First-principles data

K$_2$Li$_2$Be$_3$F$_{10}$ (P2$_1$2$_1$2, orthorhombic) / HSE / calculated VBM–CBM gap 8.7 eV
YInSc$_4$Al$_2$N$_8$ (Cm, monoclinic) / RPBE / calculated VBM–CBM gap 2.3 eV
KPt$_2$S$_3$ (R$\bar{3}$m, rhombohedral) / HSE06 with spin-orbit coupling / calculated VBM–CBM gap 2.0 eV
ordered Mg$_{0.5}$Zn$_{0.5}$O (P3m1, trigonal), -1.5% (0001) biaxial strain / GGA-PBEsol / calculated VBM–CBM gap 1.7 eV [experimental value: Mg0.5Zn0.5O (alloy, P63mc): band gap = 4.5 eV (film)]